According to r2SCAN+rVV10, Th2OsI2 [R-3m, rhombohedral] has a net magnetic moment μ of 0.0 μ_B/atom. At the r2SCAN+rVV10 level, KPb2Cl5 [P21/c] shows a mean atomic volume of 27 Å3/atom. Measurements on KPb2Cl5 (P21/c) find a volume of 27.44 Å³/atom (diffraction). According to DD-r2SCANH with spin-orbit coupling, Ca2CdP2 [Cmc21, orthorhombic] has a difference between the lowest direct and fundamental band gaps (E_dir − Eg) in DD-r2SCANH of 0.08 eV. At the PBEsol with the coupling to phonons level, La2Ga2Te [P63/mmc, hexagonal] shows a Sommerfeld coefficient of 3.32 mJ/(mol K²). At the DFT (r2SCAN) level, TiBeSi [P63/mmc, hexagonal] shows a net magnetic moment μ of 0.0 μ_B/atom. At the r2SCAN+rVV10 level, MgCuSn3P5 [C2, monoclinic] shows a CBM effective mass of 0.10 m0. At the r2SCAN+U level, sodium tetrafluoroferrate(III) [Cmmm, orthorhombic] shows a D_calc of 3.34 g cm⁻³ and a decomposition energy ΔEd (compound minus competing phases) of 31 meV/atom. In experiments on NaFeF4 (NaNbO2F2 type, P21/c), the density is 3.28 g/cm³ (single crystal, measured density). At the DFT (r2SCAN) level, Ag2CdO4 [I41/a, tetragonal] shows a D_calc of 7.52 g cm⁻³, a decomposition energy ΔEd (compound minus competing phases) of -17 meV/atom and an E_coh per atom of 3.05 eV atom⁻¹. According to DFT-PBE, A-type yttrium sesquioxide [P-3m1, trigonal] has a mean atomic volume of 14 Å3/atom. Measurements on Y2O3 (Ia-3) find a volume of 14.90 Å³/atom (295 K, diffraction). At the r2SCAN+rVV10 level, K3NaPd2As4 [Pmmn, orthorhombic] shows a calculated band gap of 0.8 eV. According to DFT (r2SCAN), Li2FeO3 [Cmc21, orthorhombic] has a D_calc of 3.12 g cm⁻³ and an E_coh per atom of 4.50 eV atom⁻¹. According to r2SCAN+U+rVV10, FeAu3Cl6 [R-3, rhombohedral] has a calculated direct band gap of 0.71 eV. At the DFT (r2SCAN) level, Al3BC3 [P63/mmc] shows a formation energy of -0.2 eV atom⁻¹. At the DFT-PBE level, MgInAlS4 [I-4] shows a formation energy of -1.0 eV atom⁻¹. According to DFT-PBEsol, a neutral Ir_V center in VIr3 [I4/mmm, tetragonal] (cell size N_atoms = 32) has a mean density of states in a window of roughly ±0.4 eV centred on EF of 0.820 states/eV per atom. According to DFT (r2SCAN), Tl2BaO4 [Pnma, orthorhombic] has a mean atomic volume of 15 Å3/atom. According to AM05, ZrS [P4/nmm] has a mean density of states in a window of roughly ±0.2 eV centred on EF of 0.663 states/eV per atom. At the hybrid DFT (HSE06) level, MgC2 [C2/c] shows a calculated band gap of 4.6 eV. At the DFT-PBEsol level, dimagnesium silicide [Fm-3m, cubic] (biaxial ε∥ = -0.8%, (001) plane) shows a compression modulus of 60 GPa. As measured, unstrained Mg2Si (Fm-3m) has a bulk modulus of 57 GPa. According to DFT (r2SCAN), hafnium(IV) sulfide [P-3m1, trigonal] has a Fröhlich polaron coupling constant αe of conduction-band electrons of 1.80, a large electron polaron binding energy of 64.1 meV, a ⟨ħω_LO⟩ of 35 meV, an ε∞ (polaron model input) of 6.96 and a zero-frequency permittivity ε(0) used in polaron modelling of 24.8. According to DFT (r2SCAN), yttrium metaborate [C2, monoclinic] has a net magnetic moment μ of 0.0 μ_B/atom. According to GW (G₀W₀@PBE), rutile titanium(IV) oxide has a calculated Eg (direct) of 3.123 eV. In experiments on it, the smallest direct gap is 3.2 eV (rutile). At the hybrid DFT (HSE06) level, 2H-SiC [P63mc] (started as wurtzite) shows a calculated band gap of 3.2 eV. In the lab, it shows a band gap of 3.2 eV (2H). At the r2SCAN, averaged at 300 K level, Ba3ZnNb2O9 [P-3m1] shows a mean hole effective mass mh* of 1.75 m0.